| compound | symmetry | system | method | remark | result | observed |
|---|---|---|---|---|---|---|
| RbCdCl$_3$ | Pnma, orthorhombic | Rb antisite on the Cd site (Rb$_{\mathrm{Cd}}$), Δμ at the growth limit of lowest defect ΔH$_f$ | r2SCAN+rVV10 with HSE06 band edges | further charges may be stable | defect formation energy ΔH$_D$,q (q = +2, E$_F$ = E$_V$) 1.97 eV; defect formation energy ΔH$_D$,q (q = +1, E$_F$ = E$_V$) 2.32 eV; defect formation energy ΔH$_D$,q (q = 0, E$_F$ = E$_V$) 1.76 eV; defect formation energy ΔH$_D$,q (q = -1, E$_F$ = E$_V$) 3.54 eV | - |
| La$_7$YAl$_8$O$_{24}$ | Pm$\bar{3}$m, cubic | - | DFT (r2SCAN) | - | formation enthalpy -3.60 eV per atom | - |
| Ba$_2$PtO$_3$ | Immm, orthorhombic | (110) facet, terminated by O over Ba$_2$PtO$_2$ | DFT (r2SCAN) | - | workfunction 3.96 eV | - |
| zincblende BP | F$\bar{4}$3m, cubic | - | LAK | - | formation enthalpy -0.50 eV per atom | formation enthalpy -0.598 eV per atom (from β-rhombohedral boron and white phosphorus, at 298 K, by fluorine combustion calorimetry) |
| CsCd$_2$ | Imma, orthorhombic | - | PET-OMat-S (machine-learned potential) | - | lowest q = 0 optical phonon frequency ν$_{opt}$ (minus sign if imaginary) 14.37 cm^-1 | - |
| ZnS(110) [F$\bar{4}$3m]/TiO$_2$(101) [I4$_1$/amd] interface | - | - | r2SCAN+rVV10 | - | interface separation energy 1.00 J/m^2; d$_{min}$ (film–substrate) 1.99 angstrom; interface dipole Δ 0.31 eV | - |
| cubic MgZrF$_6$ | - | Ta replacing Zr (Ta$_{\mathrm{Zr}}$), substitution level 1/4 | sX-LDA | - | calculated largest E$_g$ near the Fermi energy 6.597 eV; calculated E$_{LUMO}$ − E$_{HOMO}$ 1.920 eV; total spin magnetic moment of the cell 1 μB; largest atomic spin magnetic moment 0.841 μB | - |
| AgPbF$_4$ | I4/mcm, tetragonal | - | DFT (r2SCAN) | - | stiffness coefficient c$_{11}$ 84.7 GPa; stiffness coefficient c$_{12}$ 50.5 GPa; stiffness coefficient c$_{13}$ 57.7 GPa; stiffness coefficient c$_{33}$ 115 GPa; stiffness coefficient c$_{44}$ 19.3 GPa; stiffness coefficient c$_{66}$ 24.1 GPa | - |
| RaLa$_2$Br$_8$ | C2/m, monoclinic | - | hybrid DFT (HSE06) | - | calculated E$_{gap}$ 4.55 eV | - |
| CsRb$_2$MgBr$_5$ | Immm, orthorhombic | biaxially strained by +1.5% in the (100) plane, cell otherwise fixed | PBEsol+D3(BJ) | - | calculated E$_{gap}$ 3.67 eV | - |
| LiTlCl$_4$ | C2/m, monoclinic | - | r2SCAN+rVV10 | - | shear modulus 10.0 GPa; elastic modulus 25.4 GPa; Poisson's ratio 0.27; ρ 4.11 g/cc; bulk modulus (K) 17.4 GPa; Ranganathan–Ostoja-Starzewski anisotropy index 1.3 | - |
| Y$_3$Rh$_2$In$_3$ | P$\bar{6}$2m, hexagonal | - | DFT (r2SCAN) | - | EFG tensor eigenvalue V$_{zz}$ for Y 6.46 ×10²¹ V/m²; (V$_{xx}$ − V$_{yy}$)/V$_{zz}$ at the Y site 0.28; EFG tensor eigenvalue V$_{zz}$ for Rh 12.2 ×10²¹ V/m²; (V$_{xx}$ − V$_{yy}$)/V$_{zz}$ at the Rh site 0.00; EFG tensor eigenvalue V$_{zz}$ for In -10.2 ×10²¹ V/m²; (V$_{xx}$ − V$_{yy}$)/V$_{zz}$ at the In site 0.69 | - |